Crystal, Space group, System, Functional, Remark, Result, measured
TaNbO4Cl2, P21/m, -, HSE06, -, theoretical band gap 3.19 eV, -
MnHfO2Br2, Pmm2, +3.6% uniaxial strain along [010], rev-vdW-DF2, -, theoretical band gap 1.53 eV, -
ZrSiC2, P6_3mc, "+2.4% biaxial strain in the (0001) plane, other dimensions held", PBEsol, -, "hole mass (harmonic mean over directions) 0.841 m_e; energy relative to the unstrained cell 16.28 meV/atom; mean in-plane stress, positive in tension 8.189 GPa", -
CdZn2V6O12, I-4, -, r2SCAN+U, -, largest atomic moment 1.50 μB; magnetisation 0.00 T; lead of parallel spins over the best other order -17 meV per magnetic atom, -
wurtz-stannite Li2CdSnS4, -, -, r2SCAN+rVV10, -, theoretical band gap 2.46 eV, band gap = 3.26 eV (orthorhombic)
InTaS2, P-6m2, -, rev-vdW-DF2, -, net moment 0.00 μB per atom, -
Mo5As4, I4/m, -, r2SCAN, -, volume 16.9 Å³ per atom, -
Fe2PCl, P4mm, -, r2SCAN, doubtful, density of states within about 0.4 eV of the Fermi level 0.676 states/eV per atom, -
K2Pb2Te3, I2_13, -, HSE06, -, theoretical least direct gap 1.74 eV, -
rutile-type silica, -, -, HSE06, -, theoretical band gap 7.10 eV, "optical gap = 8.75 eV (single crystal, 290 K, optical absorption threshold)"
FePI, Pmn2_1, +2% uniaxial strain along [010], revPBE, -, volume 19.4 Å³ per atom, -
zinc-blende AlP, F-43m, "+2% uniaxial strain along [001], other dimensions held", GLLB-SC, -, hole mass (harmonic mean over directions) 0.391 m_e, -